Simulation summary

Q: What does r2SCAN meta-GGA give for HgZn4Te5 [R3m] (+3% uniaxial strain along [1-100])?
A: The lowest optical phonon at the zone centre (negative if imaginary) is 20.70 cm⁻¹.

Q: What does r2SCAN meta-GGA give for In4Al2P3Sb3 [P3m1] (+1.6% uniaxial strain along [11-20], other dimensions held)?
A: The lowest optical phonon at the zone centre (negative if imaginary) is 27.63 cm⁻¹.

Q: What does PET-OMat-S (machine-learned potential) give for Zr2AuAg [Pmm2]?
A: The lowest optical phonon at the zone centre (negative if imaginary) is 69.32 cm⁻¹.

Q: What does SevenNet-l3i5 (machine-learned potential) give for Co2Pd2GeSi [P4mm]?
A: The lowest optical phonon at the zone centre (negative if imaginary) is -62.49 cm⁻¹.

Task: estimate the DFT (PBEsol) result for In5As2Sb3 [R3m] (-0.75% biaxial strain in the (11-20) plane).
Answer: lowest optical phonon at the zone centre (negative if imaginary) 24.78 cm⁻¹

Q: What does MACE-MPA-0 (machine-learned potential) give for LaAuO2 [R-3m] (+0.5% biaxial strain in the (0001) plane)?
A: The lowest optical phonon at the zone centre (negative if imaginary) is 76.32 cm⁻¹.

Q: What does SOGGA give for CsRb2LuI6 [R3]?
A: The lowest optical phonon at the zone centre (negative if imaginary) is 24.15 cm⁻¹, the mean electronic relative permittivity is 3.134, the long-wavelength refractive index (mean over directions) is 1.770 and the birefringence (extraordinary less ordinary index) is -0.001.

Q: What does HSE06 hybrid DFT give for SrLaPt2P2 [P-3m1]?
A: The lowest optical phonon at the zone centre (negative if imaginary) is 66.41 cm⁻¹.

Q: What does r2SCAN meta-GGA give for Be3ZnSeTe3 [Pm]?
A: The lowest optical phonon at the zone centre (negative if imaginary) is 58.00 cm⁻¹.

Q: What does r2SCAN meta-GGA give for barium aluminum niobate (Ba2AlNbO6) [Fm-3m] (at 6 GPa)?
A: The lowest optical phonon at the zone centre (negative if imaginary) is 147.0 cm⁻¹, the mean electronic relative permittivity is 4.546, the long-wavelength refractive index (mean over directions) is 2.132 and the birefringence (extraordinary less ordinary index) is 0.000.

Task: estimate the SevenNet-0+D3(BJ) (machine-learned potential) result for Cs2Cd2SSe2 [C2/m].
Answer: lowest optical phonon at the zone centre (negative if imaginary) 33.78 cm⁻¹

Q: What does r2SCAN meta-GGA give for MgZn4S5 [I-4]?
A: The lowest optical phonon at the zone centre (negative if imaginary) is 96.45 cm⁻¹, the mean electronic relative permittivity is 5.042, the long-wavelength refractive index (mean over directions) is 2.245 and the birefringence (extraordinary less ordinary index) is -0.001.

Q: What does r2SCAN meta-GGA give for TiPtSi [F-43m]?
A: The lowest optical phonon at the zone centre (negative if imaginary) is 256.0 cm⁻¹, the mean lattice thermal conductivity at 300 K is 28.91 W/(m K) and the mean lattice thermal conductivity at 300 K with a single isotope of each element is 30.30 W/(m K).

Q: What does HSE06 hybrid DFT give for CdZnSi2As4 [I-4] (+1% biaxial strain in the (100) plane)?
A: The lowest optical phonon at the zone centre (negative if imaginary) is 64.70 cm⁻¹.

Q: What does DFT (PBEsol) give for FeGa2Se4 [P-42m] (remark: not the ground state)?
A: The lowest optical phonon at the zone centre (negative if imaginary) is 71.02 cm⁻¹.

Task: estimate the HSE12 result for TaCu3 [Pm-3m].
Answer: lowest optical phonon at the zone centre (negative if imaginary) 87.15 cm⁻¹

Q: What does r2SCAN+D3(BJ) give for CaN2Cl2 [C2/m] (+2.4% biaxial strain in the (001) plane)?
A: The lowest optical phonon at the zone centre (negative if imaginary) is 37.09 cm⁻¹.

Q: What does r2SCAN meta-GGA give for MgGa2SeS2Te [P1]?
A: The lowest optical phonon at the zone centre (negative if imaginary) is 75.83 cm⁻¹, the mean electronic relative permittivity is 5.791 and the long-wavelength refractive index (mean over directions) is 2.406.

Q: What does HSE06 hybrid DFT give for cubic monocalcium silicate perovskite [Pm-3m] (+3% biaxial strain in the (110) plane)?
A: The lowest optical phonon at the zone centre (negative if imaginary) is 170.1 cm⁻¹.

Task: estimate the MACE-MPA-0 (machine-learned potential) result for RuAg2Cu3 [P3m1].
Answer: lowest optical phonon at the zone centre (negative if imaginary) 42.30 cm⁻¹

As measured, CaZrO3 (Pnma) has a refractive index of 2.05 (orthorhombic perovskite, at 589 nm, least principal value).
Q: What does r2SCAN+D3(BJ)-ATM give for orthorhombic calcium zirconium trioxide?
A: The lowest optical phonon at the zone centre (negative if imaginary) is 93.65 cm⁻¹, the mean electronic relative permittivity is 4.266 and the long-wavelength refractive index (mean over directions) is 2.065.

Measurements on unstrained MgSiO3 (Pbca) find an electronic permittivity of 2.76 (along a, 60 K, polarised infrared reflectance). Measurements on unstrained MgSiO3 (phase not stated) find a refractive index of 1.65 (at 589 nm).
Q: What does r2SCAN meta-GGA give for post-perovskite magnesium metasilicate (+2% uniaxial strain along [010], other dimensions held)?
A: The lowest optical phonon at the zone centre (negative if imaginary) is 183.3 cm⁻¹, the mean electronic relative permittivity is 3.193 and the long-wavelength refractive index (mean over directions) is 1.787.

In the lab, GaN (P63mc) shows a thermal conductivity of 2 W/(cm K), or 200 W/(m K) (single crystal, 1e+18 carriers per cm³, in the basal plane, 298 K, n-type, laser flash) and a thermal conductivity of 2 W/(cm K), or 200 W/(m K) (single crystal, 1e+18 carriers per cm³, along c, 298 K, n-type, laser flash). In the lab, unstrained GaN (phase not stated) shows a thermal conductivity of 2.3 W/(cm K), or 230 W/(m K) (single crystal, freestanding bulk, low dislocation density).
Q: What does DFT (PBEsol) give for zinc-blende gallium mononitride (+1.5% uniaxial strain along [111])?
A: The lowest optical phonon at the zone centre (negative if imaginary) is 521.1 cm⁻¹, the mean lattice thermal conductivity at 300 K is 193.9 W/(m K), the lattice thermal conductivity across the c axis at 300 K is 196.6 W/(m K), the lattice thermal conductivity along the c axis at 300 K is 188.6 W/(m K) and the mean lattice thermal conductivity at 300 K with a single isotope of each element is 269.8 W/(m K).

Q: What does DFT (PBEsol) give for Sr2IrH5 [I4mm] (+3.6% uniaxial strain along [001])?
A: The lowest optical phonon at the zone centre (negative if imaginary) is 109.9 cm⁻¹.